Simulation summary

Crystal  Symmetry  Case  expt.  Functional  Remark  Result
tetragonal Gd2P3N7  P-421m  -  -  DFT-r2SCAN  -  ΘCW -8.7 K
CsMnFe2Br8  Cm  -  -  r2SCAN+U+rVV10  -  ΔEf -1.05 eV atom⁻¹
rhombohedral YCu9In2  R-3m  -  -  DFT-r2SCAN  -  color coordinate L* 84; CIELAB a* 1; colour coordinate b* 3; CIELAB chroma 3
trigonal Sr3FeGe2O9  P-3m1  -  -  r2SCAN+U  has imaginary modes; without LO-TO splitting  maximum zone-center phonon frequency (no LO-TO splitting) 776 cm-1
Pnma CaZrO3(001) on Im-3m Nb(110)  -  -  -  r2SCAN+rVV10  this method missed its lab check  film-normal component of the film material's bulk static dielectric tensor 29.0; bulk high-frequency dielectric constant of the film material along the film normal 4.29
tetragonal Sc3TiCu2  P4mm  -  -  DFT-r2SCAN  -  density of states at the Fermi level 0.75 per eV per atom
Ca2Pt2InGa3  Cm  -  -  DFT-r2SCAN  -  main component Vzz of the EFG tensor at In 7.73 ×10²¹ V/m²; EFG asymmetry parameter η at the In site 0.66; In NQCC (absolute value) 144 MHz; highest-frequency In NQR line 23.2 MHz
rhombohedral TiSHCl  R3m  +1.6% biaxial strain in (0001), no Poisson relaxation  -  rVV10  -  effective mass of electrons 2.07 m₀
tetragonal Zr2Ir  I4/mcm  -  band gap = 0 eV (a metal, no gap)  DFT-r2SCAN  -  computed E_gap 0.00 eV
orthorhombic V12AuGa3  Pmmm  -  -  DFT-r2SCAN  -  plasma frequency 1.69 eV; r.m.s. Fermi speed 1.27 ×10⁵ m/s; resistivity–mean free path product (ρλ) 24.2 ×10⁻¹⁶ Ω m²; minimum unscreened plasma frequency 1.66 eV; maximum plasma frequency 1.73 eV; resistivity–mean free path product along the best axis 23.0 ×10⁻¹⁶ Ω m²
triclinic GaI2Cl  P-1  -  -  r2SCAN+rVV10  -  convex hull distance ΔE_hull 9 meV/atom; cohesive energy 2.62 eV atom⁻¹; ρ 4.02 g/cc; spin-orbit-corrected formation energy per atom -0.800 eV atom⁻¹
tetragonal Na5Al3F14  P4/mnc  -  formation enthalpy = -7580 kJ/mol (298 K, thermochemical tables)  r2SCANh  -  ΔEf -3.56 eV atom⁻¹
Sr3SnO(111) on hexagonal MoTe2(0001)  -  -  -  r2SCAN+rVV10 with HSE06 band edges  this method failed a lab check: a barrier's change between two metals on one substrate  n-type Schottky barrier height 0.27 eV; p-type Schottky barrier height 0.94 eV
K6TeBr4  Cmcm  -  -  r2SCAN+rVV10  -  convex hull distance ΔE_hull 34 meV/atom; cohesive energy 3.00 eV atom⁻¹; ρ 2.74 g/cc; spin-orbit-corrected formation energy per atom -1.731 eV atom⁻¹
cubic AlB3N4  P-43m  substitutional Ge on the B site, 1 out of 12  -  DFT-HSE06  doubtful: it includes the strain energy of another functional's geometry  substitution energy 5.60 eV
La2NiPdMn2Ge4  C222  -  -  DFT-PBEsol  -  excess enthalpy over a mechanical mixture of I-4m2 LaPdMnGe2 and I-4m2 LaNiMnGe2 -2.845 meV/atom; Poisson's ratio (Voigt–Reuss–Hill average) 0.291; polycrystalline longitudinal elastic wave velocity vl 4.778 km/s; transverse sound velocity vt of the polycrystalline aggregate 2.595 km/s; Debye temperature from elastic wave velocities 328.4 K
Ba2Pd3ZnGa4  P-4m2  -  -  DFT-r2SCAN  -  mean Ba Bader volume 25.2 Å^3; mean Pd Bader volume 23.8 Å^3; mean Zn Bader volume 18.2 Å^3; mean Ga Bader volume 18.6 Å^3
Li2O2  P-62m  electrons  -  r2SCAN+SOC  -  thermoelectric power (TEP) at 900 K with doping of 1e+18 per cubic centimetre -821 μV/K; thermoelectric power (TEP) at 900 K with doping of 1e+19 per cubic centimetre -623 μV/K; thermoelectric power (TEP) at 900 K with doping of 1e+20 per cubic centimetre -425 μV/K; thermoelectric power (TEP) at 900 K with doping of 1e+21 per cubic centimetre -233 μV/K
orthorhombic MgNiTiO(PO4)2  Pnma  -  -  r2SCAN+U shifted to the HSE06 gap  -  n∞ 1.78; ε_inf 3.17; refractive index at a wavelength of 589 nm 1.81; birefringence in the long-wavelength limit 0.043; birefringence (λ = 589 nm) 0.049; Abbe number 35
monoclinic SnP4  P21/c  p-type carriers  -  r2SCAN+SOC  The undoped crystal's own electrons and holes change the coefficient by 10 μV/K or more up to 10²⁰ per cm³ at 300 K, up to 10²⁰ at 600 K and up to 10²¹ at 900 K, and the second set's often at heavier doping and lower temperature too. Those values, of which some even have their sign reversed, hang on the overlap, and on giving electrons and holes the same relaxation time. r2SCAN can close a real gap. HSE06 gives these bands no gap  maximum power factor divided by relaxation time at room temperature 5.7 ×10¹⁰ W/(m K² s); maximum power factor divided by relaxation time at 600 K 16 ×10¹⁰ W/(m K² s); maximum power factor divided by relaxation time at 900 K 21 ×10¹⁰ W/(m K² s)
orthorhombic MnInCrS4  Imma  T = 300 K  -  DFT-r2SCAN  -  median free path ℓ of the phonons that carry heat 160 nm; median group velocity of heat-carrying phonons 2.8 km/s; median lifetime of heat-carrying phonons 47 ps
orthorhombic LaAuO3  Pbcm  -  -  DFT-r2SCAN  -  ΔEf -2.09 eV atom⁻¹
Ni3Mn2Sb(PO4)6  P1  -  -  r2SCAN+U  -  Js 0.35 T; spin polarization ratio at the Fermi level 99 %
monoclinic AsSe2  C2  -  -  r2SCAN+rVV10  -  shortest Se–Se distance 2.34 Å; distance between the nearest arsenic and selenium atoms 2.40 Å